DFT-PBEsol predicts that Ti2CSn MAX phase (P63/mmc) (-2% uniaxial strain along [0001]) has a phonon-limited resistivity at 300 K of 12.9 μΩ cm.
PBE+D3(BJ) gives 2H-tin disulfide ((0001)-plane biaxial strain: +1.6%) a lattice constant a of 3.727 Å, a lattice constant c of 5.714 Å, a density of 4.418 g/cm³, a mean distance to the nearest neighbour of 2.599 Å, a shortest distance from S to its first shell of neighbours of 2.599 Å and a longest distance from S to its first shell of neighbours of 2.599 Å. In the lab, unstrained SnS2 (berndtite, P-3m1) shows a density of 4.5 g/cm³ (synthetic). In the lab, unstrained SnS2 (trigonal layered, P-3m1) shows a = 3.646, c = 5.893 Å (single crystal, single-crystal XRD).